DFT results

DFT (r2SCAN) predicts that NaBa3TaO6 (R-3c, no. 167) has a volume per atom of 16.6 A^3/atom.
r2SCAN with spin-orbit coupling, self-consistent gives Co3B (I-4, no. 82) a magnetic anisotropy energy density K calculated self-consistently with r²SCAN of 0.26 MJ/m³ and a magnetocrystalline anisotropy energy per magnetic site in r2SCAN with self-consistent spin-orbit coupling of 0.020 meV.
MGGAC predicts that MoRh6Sn (P4/mmm, no. 123) (+2% biaxial strain in the (001) plane, other dimensions held) has a calculated bandgap of 0.00 eV.
r2SCAN+rVV10 predicts that C12H16CoN6O2S2 (P-1, no. 2) has a depth of the other spin channel's band edge below the valence band maximum of 0.39 eV and an energy separation between the spin-up and spin-down conduction band minima of 0.14 eV.
r2SCAN+rVV10 predicts that LaBi(100) [Fm-3m]/CoSi2(111) [Fm-3m] has a separation work of 1.49 J/m², a minimum interfacial distance of 2.86 Å and a work function difference (film minus the substrate) of -1.40 eV.
PBE0 gives rock salt RbH a volume per atom of 27.2 A^3/atom. In the lab, it shows a volume of 27.35 Å³/atom (298 K, diffraction).
r2SCAN+rVV10 gives Cs2PtBr2Cl4 (I4/mmm, no. 139) a valence-band separation E_v1 − E_v2 of 0.00 eV.
r2SCAN+D3(BJ)-ATM predicts that MgZrTiO5 (Cm, no. 8) has a calculated largest gap near E_F of 3.411 eV and a calculated energy gap between occupied and unoccupied states of 3.411 eV.